Computed values

Yb$_4$OCl$_6$ in P6$_3$mc, at 300 kelvin | r²SCAN | frequency below which phonons contribute 50% of κ$_L$ in 100 nm grains: 25 cm-1 | frequency below which phonons contribute 90% of κ$_L$ in 100 nm grains: 186 cm-1
Eu$_2$Mn$_5$Al$_{12}$ in R$\bar{3}$m, single silicon impurity atom | r²SCAN (remark: it replaces Mn) | solution energy at the solubility limit: 0.44 eV | solute relaxation volume: -2.7 Å³ per solute atom | magnetic moment m of the solute: -0.1 Bohr magnetons
BaPbAl$_4$O$_2$(BO$_3$)$_4$ in P$\bar{1}$, pH: 7 | a Pourbaix diagram (r²SCAN, with tabulated energies of ions and oxides) | Pourbaix decomposition energy at pH 7 and 1.23 V: 0.14 eV/atom | fraction of non-O, non-H atoms dissolved or released as gas at pH 7 and 1.23 V: 50 %
BaCu(SeO$_3$)$_2$ in C2/c | r²SCAN | elastic constant C$_{11}$: 45.5 GPa | elastic constant C$_{12}$: 30.7 GPa | elastic constant C$_{13}$: 35.8 GPa | elastic constant C$_{22}$: 77.2 GPa | elastic constant C$_{23}$: 49.6 GPa | elastic constant C$_{33}$: 101 GPa
NbWRu6Si4 in No. 139, at a pressure of 2 GPa | GGA-PBEsol | theoretical electronic band gap: 0.00 eV
CdZn$_2$O$_3$ in Cc | r²SCAN | incompressibility: 133 GPa
Mg4ZnS2Te3 in R3m | r²SCAN | min. optical phonon freq. at Γ (imag. as negative): 30.27 cm-1
MgSiP$_2$ (magnesium silicon diphosphide) in Pna2$_1$ | HSEsol | theoretical electronic band gap: 2.45 eV; vs measured: MgSiP2 (chalcopyrite, I-42d): band gap = 2.03 eV
CoRuSb$_6$ in C2/m | r²SCAN | Drude plasma energy ħΩ_p: 1.89 eV | rms electron group velocity at E$_F$: 2.31 ×10⁵ m/s | interconnect figure of merit ρλ: 36.8 ×10⁻¹⁶ Ω m² | minimum plasma energy ħω_p: 1.72 eV | largest intraband plasma frequency: 2.08 eV | ρλ along the most favorable axis: 32.3 ×10⁻¹⁶ Ω m²
Sr$_5$TeSe$_4$ in I4/mmm, external pressure of 1 GPa | PET-MAD-S 1.6 (machine-learned potential) | min. optical phonon freq. at Γ (imag. as negative): 39.35 cm-1
TaRu$_3$ in Pm$\bar{3}$m | PBEsol + SOC | EPC constant λ: 0.72 | relative contribution of the three lowest phonon branches to λ: 31 % | superconducting T$_c$: 5.4 K | anisotropic superconducting transition temperature: 5.9 K | T$_c$^McMillan: 5.7 K | Allen–Dynes T$_c$: 5.9 K
MgZn4S5 in P3m1 | r²SCAN | valence-band hole effective mass within the ab plane: 0.94 mₑ
ZnVSi$_2$O$_6$ in C2/c | r²SCAN+U | Zn 3d electron count per atom (filled states): 9.9 | barycentre of the filled part of the Zn 3d band referenced to the valence band edge E$_v$: -7.13 eV | V 3d electron count per atom (filled states): 3.5 | barycentre of the filled part of the V 3d band referenced to the valence band edge E$_v$: -0.79 eV | Si 3p electron count per atom (filled states): 0.9 | barycentre of the filled part of the Si 3p band referenced to the valence band edge E$_v$: -7.58 eV
Yb(H$_2$PO$_2$)$_3$ in C2/m | r²SCAN+rVV10 shifted to the HSE06 gap | direct absorption onset at α = 1 μm⁻¹: 4.98 eV | theoretical energy difference ΔE (absorption onset minus band gap): 0.17 eV | direct absorption onset at α = 10 μm⁻¹: 10.25 eV | direct-transition absorption coefficient α(589 nm): 0.00 per μm | η$_{max}$ of an ideal 0.5 μm thick solar cell (direct transitions only): 0.0 %
Tb$_3$AcS$_6$ in P2$_1$/m | r²SCAN+rVV10 | m*$_{DOS}$ (electrons): 0.70 mₑ | CB effective density of states at room temperature: 1.5e+19 cm^-3 | energy separation to the next conduction band: 0.73 eV | effective hole mass: 0.69 mₑ | hole DOS mass m$_{dh}$: 0.83 mₑ | effective density of states in the valence band at room temperature: 1.9e+19 cm^-3
BaSr$_2$CuF$_8$ in P$\bar{1}$ | r²SCAN | atomic volume: 16.3 Å³/atom
Sc$_5$CrRu$_6$ in Immm | r²SCAN | G-modulus: 70.5 GPa | E: 184 GPa | Poisson's ratio: 0.31 | ρ$_{calc}$: 7.79 g/cm3 | hydrostatic bulk modulus: 159 GPa | universal anisotropy index A^U: 0.28
Ba$_2$SmNbO$_6$ (barium samarium niobate) in Fm$\bar{3}$m, valence-band holes | HSE06 | Seebeck coefficient at room temperature and a carrier concentration of 1e+18 cm⁻³: 750 μV K⁻¹ | Seebeck coefficient at room temperature and a carrier concentration of 1e+19 cm⁻³: 552 μV K⁻¹ | Seebeck coefficient at room temperature and a carrier concentration of 1e+20 cm⁻³: 354 μV K⁻¹ | Seebeck coefficient at room temperature and a carrier concentration of 1e+21 cm⁻³: 167 μV K⁻¹
Y$_2$PtAu in Pmc2$_1$ | r²SCAN | average QTAIM charge of Y: 1.73 e | average QTAIM charge of Pt: -1.87 e | average QTAIM charge of Au: -1.59 e
CdPt(PO$_4$)$_2$ in C2/m | r²SCAN | formation enthalpy: -1.78 eV/atom
Eu$_3$InO in Pm$\bar{3}$m | WC | electronic DOS in a window of about ±0.2 eV centered on the Fermi energy: 2.735 states/eV per atom | spin polarisation near the Fermi level: 66.04 % | max. atomic spin moment m$_s$: 6.714 Bohr magnetons
LaAs$_2$P in Pm, n-type carriers | HSE06 + SOC | Seebeck coefficient at 600 K and a carrier concentration of 1e+18 cm⁻³: -1 μV K⁻¹ | Seebeck coefficient at 600 K and a carrier concentration of 1e+19 cm⁻³: -51 μV K⁻¹ | Seebeck coefficient at 600 K and a carrier concentration of 1e+20 cm⁻³: -80 μV K⁻¹
garnet Y$_3$Al$_5$O$_{12}$ in Ia$\bar{3}$d, interstitial Li diffusion, q = +1 | r²SCAN | three-dimensional migration energy: 0.27 eV
Cs$_2$K$_3$NaH$_4$Cl$_2$ in C2 | r²SCAN | ε(0): 5.6